Simulation summary

| formula | symmetry | case | functional | remark | result | experimental value |
|---|---|---|---|---|---|---|
| 2H-MoSeS | - | conduction electrons | HSE06 + spin-orbit coupling | - | highest power factor over relaxation time (300 K) 31 ×10¹⁰ W/(m K² s); highest power factor over relaxation time (600 K) 76 ×10¹⁰ W/(m K² s); highest power factor over relaxation time (900 K) 110 ×10¹⁰ W/(m K² s) | - |
| Na3 Nd2 Se6 Tb1 | C2/m | - | r²SCAN+rVV10 | - | electron effective mass 0.49 m_e | - |
| Al3 Ga2 Mg3 Zn1 | P-62m | - | r²SCAN | - | resistivity from phonons at 300 K (in the basal plane) 15.67 μΩ cm; resistivity from phonons at 300 K (along c) 9.163 μΩ cm; electron-phonon coupling constant λ 0.378; electrons' mean free path at 300 K 12.24 nm | - |
| La1 Mg1 Y14 | Amm2 | - | r²SCAN | - | quadrupole coupling size (Mg) 1.99 MHz; highest NQR line (Mg) 0.570 MHz | - |
| Ga1 Ni1 Sm1 | Pnma | - | r²SCAN | - | width of hyperbolic range 0.00 eV; mean interband ε2 from 800 to 2500 nm 43 | - |
| Be1 F3 In1 | Pnma | - | r²SCAN shifted to the HSE06 gap | - | onset of direct absorption at 1 per μm 3.36 eV; calculated onset above band gap 0.30 eV; onset of direct absorption at 10 per μm 3.48 eV; direct absorption at 589 nm 0.00 per μm; efficiency of an ideal solar cell 0.5 μm thick by direct absorption 1.8 % | - |
| alpha-Si3N4 | P31c | Sc on Si's site | the study of a defect (r²SCAN, along one configuration coordinate) | - | width of the defect's emission band at half its height, at 300 K 0.60 eV; defect's Huang-Rhys factor 7.5 | - |
| beta-TaON | P21/c | C on O's site | r²SCAN with HSE06 band edges | further charges may be stable | transition level above valence band (+4/+2) 1.20 eV; transition level below conduction band (+4/+2) 1.92 eV; transition level above valence band (+2/-2) 2.05 eV; transition level below conduction band (+2/-2) 1.07 eV | - |
| Ag2 F6 Ti1 | P42/mnm | Nb replacing Ti | r²SCAN with HSE06 band edges | further charges may be stable | unpaired electrons (charge +1) 0.00; unpaired electrons (charge 0) 1 | - |
| amorphous (ZrO2)0.781(SrO)0.15(Ta2O5)0.07 | - | - | r²SCAN with HSE06's shift | a learned potential made the glass | calculated Tauc gap 5.04 eV; refractive index at 633 nm 2.115 | - |
| Ag1 F11 Na1 Zr2 | P-1 | - | r²SCAN | - | rms displacement along one axis at 298 K (Na) 0.165 Å; rms displacement along one axis at 298 K (Ag) 0.105 Å; rms displacement along one axis at 298 K (Zr) 0.104 Å; rms displacement along one axis at 298 K (F) 0.166 Å | - |
| Au4 Bi10 Pd1 | R-3m | - | r²SCAN+rVV10 | - | calculated band gap 0.00 eV | - |
| β-La2WO6 | - | conduction electrons | r²SCAN + spin-orbit coupling | The electrons are so heavy that they may hop rather than move in bands, which the calculation assumes | highest power factor over relaxation time (300 K) 2.4 ×10¹⁰ W/(m K² s); highest power factor over relaxation time (600 K) 2.0 ×10¹⁰ W/(m K² s); highest power factor over relaxation time (900 K) 1.8 ×10¹⁰ W/(m K² s) | - |
| GaMoF6 | R-3 | (10-14) surface, ending in F over F and GaMoF2, from the bulk band edges | r²SCAN+U | - | surface electron affinity 3.93 eV | - |
| Li3 P11 | Cm | - | rev-vdW-DF2 | - | calculated band gap 1.05 eV | - |
| H4 N12 P6 Pb1 | Fmm2 | - | r²SCAN | - | field gradient Vzz (Pb) -14.6 ×10²¹ V/m²; field gradient's asymmetry (Pb) 0.27; field gradient Vzz (H) 3.38 ×10²¹ V/m²; field gradient's asymmetry (H) 0.17; quadrupole coupling size (H) 0.233 MHz; highest NQR line (H) 0.185 MHz | - |
| Bi1 Sb3 Y4 | Pm-3m | - | r²SCAN+rVV10 | - | bulk modulus 64 GPa | - |
| Ag2 O2 Sr1 | I41/amd | hole-type charge carriers | HSE06 + spin-orbit coupling | - | Seebeck coefficient at 300 K (doping 1e+18 per cm³) 600 μV/K; Seebeck coefficient at 300 K (doping 1e+19 per cm³) 402 μV/K; Seebeck coefficient at 300 K (doping 1e+20 per cm³) 215 μV/K; Seebeck coefficient at 300 K (doping 1e+21 per cm³) 75 μV/K | - |
| amorphous Al0.6Ca0.4O1.3 on Ge | - | - | dielectric-dependent PBE0 | a learned potential made the glass; this method failed its lab check | calculated insulator gap 6.517 eV | - |
| ordered CuIn0.75Al0.25Se2 | P1 | - | HSE | - | calculated band gap with spin-orbit coupling 1.04 eV | CuIn0.75Al0.25Se2 (alloy, I-42d): band gap 1.2 eV (film, optical transmission) |
| B3 Ni7 | P63mc | - | r²SCAN | - | mean Bader basin volume (Ni) 9.8 Å³; mean Bader basin volume (B) 6.9 Å³ | - |
| As1 Co5 Cr1 | P4/mmm | - | r²SCAN | - | elastic constant (C11) 246 GPa; elastic constant (C12) 99.1 GPa; elastic constant (C13) 128 GPa; elastic constant (C33) 207 GPa; elastic constant (C44) 118 GPa; elastic constant (C66) 102 GPa | - |
| B1 Nb4 Se5 | C2/m | - | r²SCAN | - | field gradient Vzz (B) -0.41 ×10²¹ V/m²; field gradient's asymmetry (B) 0.33; quadrupole coupling size (B) 0.402 MHz; highest NQR line (B) 0.205 MHz | - |
| Ag1 Cr1 S4 Ti1 | I212121 | - | r²SCAN | - | elastic constant (C44) 30.8 GPa; elastic constant (C55) 32.3 GPa; elastic constant (C66) 18.6 GPa | - |